First-principles data

With PBE, we obtain for TiReB4 (P63mc) a compression modulus of 276 GPa. Calculations on intermetallic RePt (Pmma) with PBEsol yield a compression modulus of 358 GPa. With PET-OMAD-S (machine-learned potential), we obtain for Sn₄Sb₃As (Pm3̄m) a compression modulus of 58 GPa. Calculations on intermetallic CaHg₂ (P6/mmm) with PBEsol yield a compression modulus of 46 GPa. With r²SCAN+rVV10, we obtain for WOF₄ (I4) a compression modulus of 24 GPa. When BPO4 (I-4) is measured, the bulk modulus is 56 GPa (powder, high-pressure X-ray diffraction). Calculations on cristobalite-type BPO₄ (I4̄) (biaxially strained by +0.5% in the (110) plane) with PBEsol yield a compression modulus of 56 GPa. With r2SCAN, we obtain for Ni2SnSb (P-6m2) a compression modulus of 128 GPa. With PBEsol, we obtain for intermetallic NiAl₂ (Cmcm) a compression modulus of 131 GPa.